We ran r2SCAN+rVV10 on C9H9FN2O (P-1) and found that its formation energy is -0.2 eV per atom.
When SrMgF4 (P21, No. 4) is calculated with PBE+D3, the formation energy is -3.8 eV per atom.
When SnS2 (Fdd2, No. 43) is calculated with DFT (r2SCAN), the formation energy is -0.4 eV per atom. When SnS2 (berndtite, P-3m1) is measured, the formation enthalpy is -40 kcal/mol.
We ran DFT (r2SCAN) on full-Heusler Fe2VGe and found that its formation energy is -0.1 eV per atom.
We ran DFT (r2SCAN) on Y4RhAg (F-43m, No. 216) and found that its formation energy is -0.5 eV per atom.
When Heusler MnCo2Si is calculated with DFT (r2SCAN), the formation energy is -0.5 eV per atom. In the lab, MnCo2Si (Fm-3m) shows a formation enthalpy of -169 kJ/mol, or -0.439 eV per atom (at 298 K, by direct synthesis calorimetry).
When PtS2 (P63mc, No. 186) is calculated with rev-vdW-DF2, the formation energy is -0.5 eV per atom. Experiment gives PtS2 (P-3m1) a formation enthalpy of -26 kcal/mol (298 K).
We ran r2SCAN+rVV10 on Ag2Te2S5 (Ima2, No. 46) and found that its formation energy is 0.0 eV per atom.
We ran DFT (r2SCAN) on Hf5ZrSe3 (R3, No. 146) and found that its formation energy is -0.9 eV per atom.
When alpha-GdC2 is calculated with DFT (r2SCAN), the formation energy is -0.3 eV per atom. In the lab, it shows a formation enthalpy of -25 kcal/mol (298 K).
We ran DFT (r2SCAN) on Pb2Si2CGe3 (Cm, No. 8) and found that its formation energy is 0.4 eV per atom.
When Ta4SiC2 (Cmcm, No. 63) is calculated with DFT (r2SCAN), the formation energy is -0.6 eV per atom.
When La2RhAg (P21/m, No. 11) is calculated with DFT (r2SCAN), the formation energy is -0.6 eV per atom.
We ran DFT (r2SCAN) on Ni3Ge2Si (P21/c, No. 14) and found that its formation energy is -0.3 eV per atom.
We ran DFT (r2SCAN) on NaLaSiO4 (Pnma, No. 62) and found that its formation energy is -3.2 eV per atom.
We ran r2SCAN+rVV10 on Pd2Te3 (P63/mmc, No. 194) (spin polarization neglected) and found that its formation energy is -0.3 eV per atom.
When LaYPtZn (Amm2, No. 38) is calculated with DFT (PBEsol), the formation energy is -0.7 eV per atom.
We ran DFT (r2SCAN) on Remeika phase Sr3Ir4Sn13 and found that its formation energy is -0.5 eV per atom.
When InAlPBi (P2221) is calculated with DFT (PBEsol), the formation energy is -0.1 eV per atom.
We ran DFT (r2SCAN) on TaMo2C2 (C2/m, No. 12) and found that its formation energy is -0.3 eV per atom.
We ran DFT (r2SCAN) on MgSc3Mn2 (P4/mmm, No. 123) (remark: doubtful: it relaxed to a cell whose proportions differ from the given one's by over 8%) and found that its formation energy is -0.1 eV per atom.
When Ti4AgAu (P4/mmm, No. 123) is calculated with DFT (r2SCAN), the formation energy is -0.2 eV per atom.
When NiIrP (F-43m, No. 216) is calculated with DFT (r2SCAN), the formation energy is -0.5 eV per atom.
When Gd2Si2O7 (P-1, No. 2) is calculated with DFT (r2SCAN), the formation energy is -3.4 eV per atom.